Simulation summary

C21H14O2S (P21) | r2SCAN+rVV10 | energy above hull 199 meV/atom | cohesive energy 5.41 eV/atom | density 1.44 g/cm³
FrMg4Bi2Sb (P4/mmm) | r2SCAN+rVV10 | formation energy -0.5 eV/atom
Y3CuGa2Al3 intermetallic (P-62m) | r2SCAN | resistivity times mean free path along worst axis 27.3 ×10⁻¹⁶ Ω m²
NbPd12Au3 intermetallic (P4/mmm) | r2SCAN | volume 15 Å³/atom
tetraindium triselenide (In4Se3) (R-3m) | PET-OMAD-S (machine-learned potential) | volume 25 Å³/atom
Ba3Sc2Ge4O14 (C2) | r2SCAN | strongest infrared line 728 cm-1 | strongest infrared line's intensity 1259 km/mol | total infrared intensity 16113 km/mol | highest polar longitudinal frequency 849 cm-1
calcite (calcium carbonate) | r2SCAN | volume 12 Å³/atom; vs measured: volume 12.26 Å³/atom (diffraction)
Ga0.25In0.75P–AlSb0.6875P0.3125 heterointerface, coherently strained to (001)-oriented InP | HSE06+SOC | electron barrier from the first layer into the second 0.515 eV | hole barrier from the first layer into the second -0.503 eV | theoretical first layer's gap 1.337 eV | theoretical second layer's gap 1.349 eV
TlCuSO5H (P2_1/m) | r2SCAN+rVV10 | energy above hull 0.0 meV/atom | cohesive energy 4.16 eV/atom | density 5.61 g/cm³ | formation energy with spin-orbit coupling -1.232 eV/atom
YYbGe2O7 (C2) | r2SCAN | sizes of spin moments (with spin-orbit coupling, Yb) 0.88 μB | net spin moment (with spin-orbit coupling) 0.92 μB per formula unit
HoScO3 (Pnma) | r2SCAN | bulk modulus 182 GPa
CsScGeS3 (P21/m) | r2SCAN+rVV10 | electrons per atom (filled shells, Cs 5p) 6.0 | band centre from the valence band top (filled shells, Cs 5p) -8.89 eV | electrons per atom (filled shells, Sc 3d) 1.6 | electrons per atom (filled shells, Ge 4s) 1.6 | band centre from the valence band top (filled shells, Ge 4s) -7.51 eV | electrons per atom (filled shells, Ge 4p) 2.2
Ba2MgAg7 (P-4m2) | r2SCAN | reflectance (450 nm) 67 % | reflectance (550 nm) 66 % | reflectance (633 nm) 69 % | reflectance (650 nm) 69 %
VMo5 intermetallic (Cmmm) | r2SCAN | interband ε2 (0.5 eV) 38 | interband ε2 (0.75 eV) 24 | interband ε2 (1 eV) 31 | interband ε2 (1.25 eV) 35 | interband ε2 (1.5 eV) 36 | interband ε2 (2 eV) 28
Sc5Co2 intermetallic (C2/c) | r2SCAN | electrons per atom (filled shells, Sc 3d) 1.9 | band centre from the Fermi level (filled shells, Sc 3d) -1.46 eV | electrons per atom (filled shells, Co 3d) 8.0 | band centre from the Fermi level (filled shells, Co 3d) -1.71 eV
LaNiGa11 intermetallic (C2/m) | r2SCAN | states at the Fermi level 0.35 per eV per atom
NiAuO2 (nickel gold oxide) (R-3m) | r2SCAN+U | interband ε2 (0.5 eV) 12 | interband ε2 (0.75 eV) 5.7 | interband ε2 (1 eV) 9.6 | interband ε2 (1.25 eV) 3.6 | interband ε2 (1.5 eV) 2.1 | interband ε2 (2 eV) 1.9
TlEuS2 (thallium europium sulfide) (R-3m), 151Eu Mössbauer spectrum | r2SCAN+rVV10 | isomer shift against EuF3 (Eu) -3.1 mm/s
Y2IrAl7Ge4 (P-421m) | r2SCAN | formation energy -0.5 eV/atom
MgTi2TaO6 (magnesium titanium tantalum oxide) (R3), under biaxial strain of +1.6% in the (0001) plane | r2SCAN | lattice constant a 5.244 Å | lattice constant c 13.59 Å | density 6.111 g/cm³ | mean distance to the nearest neighbour 2.020 Å | shortest distance from O to its first shell of neighbours 1.979 Å | longest distance from O to its first shell of neighbours 2.162 Å
HfBaAsPO8 (Cm), under biaxial strain of +1.6% in the (100) plane | HSE06 | volume 16 Å³/atom
C16H8Cl3Cu2N4S4Se4 (P-1) | r2SCAN+rVV10 | formation energy 0.1 eV/atom
Ce3Ni6Si2 (cerium nickel silicide) (Im-3m) | r2SCAN | log moment slope with log volume 0.70 | hydrostatic bulk modulus 107 GPa
ordered WSe1.5S0.5 (P-6m2) | HSE06+SOC | undoped Seebeck coefficient (a, 600 K) -157 μV/K | undoped Seebeck coefficient (a, 900 K) -113 μV/K